We ran r2SCAN meta-GGA on Nb4N5 (I4/m) and found that its volume is 11 Å³/atom. As measured, it has a volume of 11.28 Å³/atom (diffraction). When C13H16ClCuN3O3 (#2) is calculated with r²SCAN+rVV10, the volume is 9 Å³/atom. We ran r²SCAN+rVV10 on BaAu2GeTe2Se2 (C2) and found that its volume is 30 Å³/atom. When InSbO2 (#194) is calculated with DFT (PBEsol), the volume is 16 Å³/atom.